| Compound | Space group | Case | measured | Functional | Result |
|---|---|---|---|---|---|
| Zn2HgMgTe4 | Amm2 | (010)-plane biaxial strain: +2%, cell clamped out of plane | - | PBEsol | strain energy 7.309 meV per atom; average in-plane stress (tensile positive) 1.913 GPa |
| Cu2LuLiF8 | I422 | - | - | r2SCAN | magnetization M 0.0 μ_B/atom |
| BiInAu4Sb2 | I4/mmm | - | - | r2SCAN | average atomic basin volume of gold from Bader analysis 24.9 Å^3; average atomic basin volume of indium from Bader analysis 19.2 Å^3; average atomic basin volume of bismuth from Bader analysis 24.0 Å^3; average atomic basin volume of antimony from Bader analysis 23.2 Å^3 |
| Sn5In3Li3 | P-43m | - | - | HSEsol | magnetization M 0.0 μ_B/atom |
| dicalcium stannate | Cmce | free holes | - | r2SCAN + SOC | Seebeck coefficient S at T = 300 K and doping concentration 1e+18 cm⁻³ 787 uV/K; Seebeck coefficient S at T = 300 K and doping concentration 1e+19 cm⁻³ 589 uV/K; Seebeck coefficient S at T = 300 K and doping concentration 1e+20 cm⁻³ 391 uV/K; Seebeck coefficient S at T = 300 K and doping concentration 1e+21 cm⁻³ 197 uV/K |
| half-Heusler SnPtMn | - | - | volume 20.48 Å³/atom (diffraction) | TM | mean atomic volume 19 Å³ per atom |
| rubidium tetrabromoaurate(III) | P21/c | native Br interstitial (Br_i) | - | HSE06 | (+1/0) level relative to the valence band maximum 1.32 eV; (+1/0) level's depth below the conduction band minimum 1.11 eV; (0/-1) level relative to the valence band maximum 1.85 eV; (0/-1) level's depth below the conduction band minimum 0.59 eV |
| InScY2 | P4/mmm | - | - | r2SCAN | CIELAB lightness L* 78; a* value 3; CIE b* 17; CIE 1976 a,b chroma 17 |
| Sn2Au3Ag2 | P-1 | - | - | r2SCAN | unscreened Drude plasma frequency ħω_p 5.99 eV; unscreened plasma energy (minimum over polarisation directions) 5.48 eV; lowest-energy plasmon 10.76 eV; plasmonic quality factor −ε_1/ε_2 at 633 nm 0.47; solar-weighted absorptance of an optically thick sample 30 %; daylight transmission at 10 nm thickness 20 % |
| Al7Ag2YLa2 | R-3m | - | - | r2SCAN | plasma frequency ω_p 3.38 eV; root-mean-square Fermi velocity 5.32 ×10⁵ m/s; λ × ρ_0 24.8 ×10⁻¹⁶ Ω m²; smallest principal plasma frequency 2.93 eV; max. plasma freq. 3.58 eV; ρλ product along the best axis 21.9 ×10⁻¹⁶ Ω m² |
| ordered Zr3In0.5Al0.5 | P4/mmm | - | - | r2SCAN | Fermi-level DOS projected onto Zr 4d orbitals (per eV per Zr atom) 0.76; Fermi-level DOS projected onto In 5s orbitals (per eV per In atom) 0.014; Fermi-level DOS projected onto In 5p orbitals (per eV per In atom) 0.22; Fermi-level DOS projected onto Al 3p orbitals (per eV per Al atom) 0.20 |
| V3SrO7 | Pnma | - | - | PBEsol+U | static ε_r 8 |